Ti4TaN5 in P-6m2 | r²SCAN | volume 10 Å³ per atom
tetragonal Ca2RhH5 in #107 | r²SCAN | volume 12 Å³ per atom
orthorhombic Zr2Nb3CN4 in #71 | PBE | volume 11 Å³ per atom
zincblende aluminium arsenide, +2% equibiaxial strain in (111) | WC | volume 24 Å³ per atom [experiment: unstrained AlAs (F-43m): volume = 22.67 Å³/atom (diffraction)]
CaMg2Sb2 in P-3m1 | PBEsol | volume 28 Å³ per atom [experiment: volume = 28.51 Å³/atom (diffraction)]
SrSnTeO6 in P312 | HSE06 | volume 15 Å³ per atom
rhombohedral BHS in #148 | r²SCAN | volume 11 Å³ per atom
cubic CsCuSO4 in #216 | r²SCAN | volume 19 Å³ per atom
monoclinic KBaUTe3 in #12 | PBE | volume 39 Å³ per atom
B2NP in P3m1, +0.75% biaxial strain in the (0001) plane | PBE | volume 9 Å³ per atom
rhombohedral CsFe(CO3)2 in #167 | r²SCAN | volume 14 Å³ per atom
tetragonal AlBP2 in #115, at 15 GPa | PBE+D3(BJ) | volume 14 Å³ per atom